Calculated properties

Crystal	Space group	Method	Result	experimental value
Ca₂GeTeO₇	No. 74	HSE06 hybrid DFT	calculated Eg^dir 4.20 eV; density 5.06 g/cm³; signed distance to the hull of all other phases (positive above) 11 meV/atom	-
HgSO₄	No. 31	HSE06 hybrid DFT	calculated Eg^dir 3.70 eV	-
Sr₂SnO₄	No. 138	HSE06 hybrid DFT	calculated Eg^dir 4.64 eV; calculated E_gap with SO coupling 4.64 eV; density 5.73 g/cm³; signed distance to the hull of all other phases (positive above) -13 meV/atom	Sr2SnO4 (Cmce): optical gap = 4.6 eV (roughly, at an unstated temperature, by optical absorption)
K₂CuSnCl₅	No. 36	r²SCAN+rVV10	calculated Eg^dir 2.07 eV; calculated E_gap with SO coupling 1.96 eV	-
InSnMoO6	P42nm	HSE06 hybrid DFT	calculated Eg^dir 2.33 eV	-
Fr3V3O8	P-3m1	HSE06 hybrid DFT	calculated Eg^dir 2.65 eV; calculated E_gap with SO coupling 2.59 eV	-
Ba₂CuIrO₆	No. 87	HSE06 hybrid DFT	calculated Eg^dir 1.88 eV	-
Sr6ScAl(BO3)6	R-3	GW (G0W0 from r²SCAN)	calculated Eg^dir 8.22 eV; VBM quasiparticle weight Z 0.80; quasi-particle pole strength at the conduction band bottom 0.86; calculated E_gap with SO coupling 8.17 eV; calculated Eg^dir (with SOC) 8.21 eV	-
C22H22N6O4	P-1	HSE06 hybrid DFT	calculated Eg^dir 3.59 eV; calculated E_gap with SO coupling 3.59 eV	-
CmSF	P4/nmm	HSE06 hybrid DFT	calculated Eg^dir 2.30 eV; calculated E_gap with SO coupling 2.20 eV	-
Cu₂AlBSe₄	No. 82	HSE06 hybrid DFT	calculated Eg^dir 2.65 eV; density 5.14 g/cm³; signed distance to the hull of all other phases (positive above) 14 meV/atom	-
Rb2PuS3	C2/m	HSE06 hybrid DFT	calculated Eg^dir 1.72 eV	-